crystal	symmetry	case	theory	V/N [Å3/atom]	measured
monoclinic Mn4Pd5Pt	C2/m	-	r²SCAN	14.8	-
tetragonal Ba8Bi5As	I-4	-	r²SCAN+rVV10	41.1	-
orthorhombic BaSrCu2S3	P2_12_12_1	-	r²SCAN	22.6	-
rhombohedral Nb2AlC	R-3m	biaxial ε∥ = +3%, (0001) plane	HSE06	15.2	-
orthorhombic Sr2MnO3	Immm	-	r²SCAN	14.7	-
SrO2	Immm	-	HSE06	15.2	SrO2 (I4/mmm): volume 13.76 Å³/atom (diffraction)
orthorhombic Ga5Sb3Te3	Pmm2	-	r²SCAN	30.6	-
Sn4GeTe5	I4	-	GGA-PBEsol	30.2	-